Computed values

| Formula | Space group | System | observed | Theory | Remark | Result |
|---|---|---|---|---|---|---|
| Sn$_3$SbO$_4$F$_3$ | R3, no. 146 | - | - | DFT-HSE06 | - | calculated smallest valence-to-conduction band gap at the same k-point 4.034 eV; hole effective mass (harmonic mean over directions) 3.360 m₀ |
| CuNbO$_3$ | P2$_1$/c, no. 14 | +2% equibiaxial strain in (001) | unstrained CuNbO3 (C2/m): smallest direct gap = 2.09 eV (powder, diffuse reflectance) | GW (G0W0 from r²SCAN) | - | calculated smallest valence-to-conduction band gap at the same k-point 1.397 eV; median optical transition energy E$_{med}$ 4.678 eV |
| Mo3S4SeTe | Cm | - | - | HSE06+D3(BJ) | - | calculated smallest valence-to-conduction band gap at the same k-point 1.982 eV |
| ZnCdHg$_4$Se$_2$Te$_4$ | C2, no. 5 | - | - | DFT-PBEsol | doubtful: it relaxed to a cell whose proportions differ from the given one's by over 8% | calculated smallest valence-to-conduction band gap at the same k-point 0.855 eV |
| sodium hexafluorotantalate (NaTaF$_6$) | P4$_2$/mcm, no. 132 | - | - | DFT-HSE06 | - | calculated smallest valence-to-conduction band gap at the same k-point 8.488 eV; hole effective mass (harmonic mean over directions) 4.877 m₀ |
| Cu$_2$CdGeS$_3$Se | Cm, no. 8 | - | - | BLYP | - | calculated smallest valence-to-conduction band gap at the same k-point 0.411 eV |
| CaLaLiSSe$_2$ | Cmcm, no. 63 | - | - | DFT-r2SCAN | - | calculated smallest valence-to-conduction band gap at the same k-point 2.316 eV |
| Cs$_2$TiWN$_4$ | I-4, no. 82 | - | - | PBEsol0+SOC | - | calculated smallest valence-to-conduction band gap at the same k-point 3.237 eV |
| Cu2ZnSnS4 | I-4 | - | - | HISS | - | calculated smallest valence-to-conduction band gap at the same k-point 2.099 eV |
| scheelite lanthanum orthoniobate | - | -0.8% equibiaxial strain in (001) | unstrained LaNbO4 (monoclinic fergusonite, C2/c): band gap = 4.35 eV (powder, UV-vis diffuse reflectance) | HISS | - | calculated smallest valence-to-conduction band gap at the same k-point 6.860 eV; strain energy 1.543 meV per atom; mean in-plane stress (negative in compression) -2.238 GPa |
| ScNbS$_4$ | C2/m, no. 12 | - | - | SCAN | - | calculated smallest valence-to-conduction band gap at the same k-point 1.222 eV |
| Ag$_4$HfTe$_3$S | Cm, no. 8 | - | - | DD-RSH-CAM | - | calculated smallest valence-to-conduction band gap at the same k-point 2.645 eV |
| SrMg2P2O8 | R-3 | - | - | DFT-PBEsol | - | calculated smallest valence-to-conduction band gap at the same k-point 5.409 eV |
| ScGaAl$_2$O$_6$ | R3m, no. 160 | - | - | DFT-HSE06 | - | calculated smallest valence-to-conduction band gap at the same k-point 4.917 eV |
| La$_2$S$_2$Te | Immm, no. 71 | - | - | EV93 | - | calculated smallest valence-to-conduction band gap at the same k-point 2.403 eV |
| germyl chloride (GeH$_3$Cl) | Cmc2$_1$, no. 36 | at 4.5 gigapascals | - | r²SCAN+D3(BJ) | - | calculated smallest valence-to-conduction band gap at the same k-point 5.160 eV |
| K$_2$SnSeTe | P2$_1$/m, no. 11 | - | - | DFT-HSE06 | - | calculated smallest valence-to-conduction band gap at the same k-point 1.575 eV; median optical transition energy E$_{med}$ 3.857 eV |
| BaSrPCl | R3m | - | - | DFT-PBEsol | - | calculated smallest valence-to-conduction band gap at the same k-point 1.234 eV |
| CuAgB$_2$Se$_4$ | I-4, no. 82 | (001) plane strained biaxially by +1.5%, remaining dimensions unchanged | - | ωB97X | - | calculated smallest valence-to-conduction band gap at the same k-point 7.071 eV |
| MgBiO$_3$ | R-3, no. 148 | -2% equibiaxial strain in (10-10) | - | DFT-HSE06 | - | calculated smallest valence-to-conduction band gap at the same k-point 2.548 eV; strain energy 8.685 meV per atom; mean in-plane stress (negative in compression) -5.276 GPa |
| lead titanium oxide (PbTiO$_3$) | R3m, no. 160 | - | - | DFT-PBEsol | - | calculated smallest valence-to-conduction band gap at the same k-point 2.279 eV |
| ordered Ge$_{0.125}$Si$_{0.875}$ | Pmm2, no. 25 | uniaxial strain ε = +1% along [001] | - | M06-2X | - | calculated smallest valence-to-conduction band gap at the same k-point 3.251 eV |
| C6H16Al2Cl4N2 | P-1 | at 1.5 GPa | - | DSH | - | calculated smallest valence-to-conduction band gap at the same k-point 9.444 eV |
| Cu$_2$GeSTeSe | P2$_1$, no. 4 | - | - | DFT-HSE06 | - | calculated smallest valence-to-conduction band gap at the same k-point 0.830 eV |